First-principles data

compound & symmetry & case & experiment & theory & remark & volume [Å³/atom] \\
\hline
Sn$_2$Cd$_2$SSe$_3$ & P3m1, no. 156 & - & - & SevenNet-0 (machine-learned potential) & - & 32 \\
Au4GaSn & C2/m & - & - & r²SCAN & - & 19 \\
Nb2MnFe & Fm-3m & - & - & r²SCAN & - & 14 \\
RbCoPuS3 & Cmcm & - & - & r²SCAN & - & 25 \\
LaAsO$_4$ & I4$_1$/amd, no. 141 & - & - & MACE-MPA-0+D3(BJ) (machine-learned potential) & - & 15 \\
Al$_3$Au$_2$PtTi$_2$Hf & Amm2, no. 38 & - & - & TM & - & 17 \\
SrFe$_3$P$_4$O$_{14}$ & P2$_1$/c, no. 14 & - & - & r2SCAN+U & - & 12 \\
AuAl$_3$O$_6$ & P-1, no. 2 & at 4 GPa & - & HSE06 & - & 10 \\
PaMn$_3$O$_8$ & C2/m, no. 12 & - & - & r2SCAN+U & - & 12 \\
CaTl2I4 & C2/m & -1.2% uniaxial strain along [010] & - & PBEsol & doubtful & 40 \\
Ti3NbGa2N2 & P3m1 & - & - & r2SCAN+SOC & - & 13 \\
Cu4SnGeTe6 & Cm & +0.5% uniaxial strain along [010] & - & PET-OMat-S (machine-learned potential) & - & 29 \\
VIBr$_3$ & Pmn2$_1$, no. 31 & - & - & r2SCAN+U+rVV10 & - & 36 \\
TiInNiSe$_3$ & P2$_1$/m, no. 11 & - & - & r²SCAN & - & 22 \\
Rh$_6$CoFe & P4/mmm, no. 123 & - & - & r²SCAN & - & 13 \\
face-centered cubic Au & - & +1% [110] uniaxial strain & unstrained Au (Fm-3m): volume 16.88 Å³/atom (293 K, diffraction) & vdW-DF3-opt2 & - & 18 \\
AgPd$_2$Mg & Fm-3m, no. 225 & - & - & PET-OMat-S (machine-learned potential) & - & 16 \\
AlScYLaO$_6$ & R3, no. 146 & - & - & vdW-DF-cx & - & 12 \\
orthorhombic RuB$_2$ & - & - & volume 8.97 Å³/atom (diffraction) & PBEsol & - & 9 \\
Tl$_6$MgCs$_6$Ge$_6$ & R-3, no. 148 & - & - & r²SCAN & - & 40 \\
LiSr4 & I4/mmm & - & - & r²SCAN & - & 50 \\
Cr$_2$As & Fm-3m, no. 225 & - & Cr2As (P4/nmm): volume 13.64 Å³/atom (diffraction) & PET-OMat-S (machine-learned potential) & not the ground state & 16 \\
bcc Nb & - & ε$_{biax}$ = +1.6% in the (110) plane & unstrained Nb (Im-3m): volume 18.56 Å³/atom (diffraction) & r2SCAN+rVV10 & - & 18 \\
V$_2$Sc$_2$O$_7$ & C2/m, no. 12 & spin-unpolarized & - & SOGGA & - & 12 \\
GaCu$_3$ & Imm2, no. 44 & - & - & r²SCAN & - & 12 \\
WAg & Cmme & - & - & MACE-MPA-0 (machine-learned potential) & - & 17 \\
Ru$_7$Mo$_6$ & R-3m, no. 166 & - & - & HSE06 & - & 15 \\
C$_{13}$H$_{10}$BrN$_3$O & P-1, no. 2 & - & - & r2SCAN+rVV10 & - & 10 \\
In$_2$Co$_2$Ir$_2$ZrHf & P-4m2, no. 115 & ε$_{biax}$ = -1.6% in the (001) plane & - & r²SCAN & - & 16 \\
BeRb$_2$SiTe$_4$ & Fddd, no. 70 & - & - & r2SCAN+rVV10 & - & 36 \\
PdBaAs & P-6m2, no. 187 & - & - & r2SCAN+rVV10 & - & 26 \\
C$_{22}$H$_{26}$F$_4$I$_2$N$_4$O$_2$ & P-1, no. 2 & - & - & r2SCAN+rVV10 & - & 10 \\